DFT results

| Crystal | Symmetry | System | experimental value | Theory | Remark | Result |
|---|---|---|---|---|---|---|
| NaTlO2 | R-3m | at 4.5 GPa | - | MS2 | - | conduction-band effective mass 0.24 m_e |
| Au₃Pd | C2/m | - | Au3Pd (alloy, Fm-3m): formation enthalpy = -32 kJ/mol (298 K, direct reaction calorimetry) | PET-MAD-S 1.6 (machine-learned potential) | - | heat of formation -0.07 eV/atom |
| NbSiC₂ | R3m | neutral interstitial Cu, 28-site supercell | - | AM05 | - | N(E) within ~0.4 eV of EF 0.357 states/eV per atom |
| ReOsO₆ | Fm-3m | - | - | DFT-r2SCAN | - | incompressibility 257 GPa |
| hexagonal diamond elemental silicon | - | applied [1-100]–[11-20] shear of +1.5% | - | LAK | - | frequency of the lowest Γ-point optical mode (negative values denote imaginary frequencies) 100.4 cm⁻¹ |
| ferroelectric lithium metatantalate | R3c | - | band gap = 4.7 eV | r2SCAN0 | - | computed bandgap 6.37 eV |
| O3-ScNaO₂ | - | (0001) biaxial strain, ε∥ = +2%, ε⊥ = 0 | - | DFT-PBEsol | - | average nearest-neighbour interatomic distance 2.225 Å; minimum first-shell distance around O 2.146 Å; longest O–neighbour distance in the first coordination sphere 2.146 Å |
| In2AlN3 | P-3m1 | at 8 GPa | - | MACE-MPA-0 (machine-learned potential) | - | V/N 11.0 A^3/atom |
| ReErSi | Cmcm | - | - | DFT-r2SCAN | 4f levels left out | computed bandgap 0.00 eV |
| rock salt magnesium monosulfide | - | under 15 GPa | MgS (Fm-3m): bulk modulus = 78.9 GPa (powder, high-pressure equation of state) | PET-OMAD-S (machine-learned potential) | - | incompressibility 160 GPa |
| TmMn6Al6 | Imm2 | - | - | DFT-r2SCAN | 4f moments left out | magnetization M 0.00 μ_B/atom |
| PtMgO₃ | R-3 | - | - | DFT-HSE06 | - | computed minimum direct energy gap 3.97 eV |
| Si₃N₂H₇Br₇ | P1 | - | - | r2SCAN+D4 | - | heat of formation -0.58 eV/atom |
| AlB₂P₂As | I-4m2 | - | - | r2SCAN+D4 | - | transverse sound velocity vt of the polycrystalline aggregate 5.336 km s⁻¹; Debye temperature from elastic wave velocities 711.7 K |
| SnLaSe | P4/nmm | - | - | r2SCAN+rVV10 | - | magnetization M 0.00 μ_B/atom |
| L12 lanthanum tristannide | - | - | Young's modulus = 64 GPa (nanoindentation), C11 = 70.5 GPa (295 K, inelastic neutron scattering), C12 = 42 GPa (295 K, inelastic neutron scattering), C44 = 33.5 GPa (295 K, inelastic neutron scattering) | DFT-PBEsol | - | Voigt–Reuss–Hill shear modulus 32.80 GPa; VRH-averaged elastic modulus E 83.99 GPa; elastic modulus C11 93.92 GPa; elastic modulus C12 48.59 GPa; elastic modulus C44 42.03 GPa; ν_VRH 0.280 |
| HfNaRbO₃ | Cmcm | - | - | DFT-HSE06 | - | computed minimum direct energy gap 5.41 eV |
| ZrCaAsN | R-3m | - | - | DFT-r2SCAN | - | V/N 17.6 A^3/atom |
| Co₈Fe₁₄Y₇ | Fm-3m | - | - | DFT-r2SCAN | - | largest site-resolved magnetic moment 2.92 μB; μ_0M_s 1.19 T; absolute spin polarisation at the Fermi level 47 %; FM stabilisation energy against the most favourable competing order 204.6 meV per magnetic atom |
| calcium silicon nitride (CaSiN₂) | I-42d | - | - | PBEsol ΔSCF, scaled to measurement | - | lowest Ce³⁺ 4f–5d absorption energy 2.57 eV; emission energy Eem of the 5d → 4f transition of Ce³⁺ 2.40 eV |
| CuAu I | - | (001) biaxial strain, ε∥ = +1.5%, ε⊥ = 0 | - | PET-OMat-S (machine-learned potential) | - | frequency of the lowest Γ-point optical mode (negative values denote imaginary frequencies) 138.3 cm⁻¹ |
| dolomite-type MnSnB₂O₆ | - | - | - | PBE+U | - | heat of formation -2.40 eV/atom |
| IrTeCl | P-3m1 | - | - | r2SCAN+rVV10 | - | crystal density 8.34 g/cm3; decomposition energy ΔEd (compound minus competing phases) 64 meV per atom; cohesive energy per atom 4.25 eV/atom |
| MnNiK₂O₄ | I-4 | - | - | DFT-r2SCAN | - | crystal density 3.65 g/cm3; cohesive energy per atom 4.25 eV/atom; density of states at the Fermi energy 0.057 per eV per atom |
| PtBa₂ | R-3m | - | - | r2SCAN+rVV10, for the best-conducting or the mean polarisation | above a zero of ε1 at 2.12 eV that is too damped to count | energy of the first plasmon for the polarisation of highest conductivity or averaged over polarisations 6.58 eV |
| cubic perovskite VRbF₃ | - | - | Curie-Weiss temperature = -190 K (cubic perovskite, magnetic susceptibility) | r2SCAN+U+rVV10 fit to orders | - | magnon bandwidth from energy mapping 23 meV; Curie-Weiss temperature from energy mapping -137 K; spin-wave velocity (total-energy mapping) 8.5 km s⁻¹ |
| CuFeCl4 | P-42c | - | - | r2SCAN+rVV10 | - | maximum altermagnetic spin splitting 0.21 eV; average altermagnetic spin splitting 0.041 eV; altermagnetic (AM) stabilisation energy ΔE = min(E_non-AM) − min(EAM) 0.4 meV per magnetic atom |
| rubidium bisulfide (RbHS) | P4/nmm | - | - | r2SCAN+rVV10 | - | V/N 22.7 A^3/atom |
| WTa₃S₈ | P6₃/mmc | - | - | r2SCAN, from the optical spectrum | - | intraband plasma energy ħω_p 1.71 eV |
| PrCo2B2 | I4/mmm | - | - | DFT-r2SCAN | - | heat of formation -0.44 eV/atom |
| Ag₂MgLi | Fm-3m | - | - | DFT-r2SCAN | - | line resistivity at 8 nm linewidth and 300 K (square cross-section, r2SCAN) 15.3 uOhm cm |
| BeSiO3 | C2221 | - | - | r2SCAN0 | - | computed minimum direct energy gap 9.51 eV; crystal density 3.09 g/cm3; decomposition energy ΔEd (compound minus competing phases) 149 meV per atom |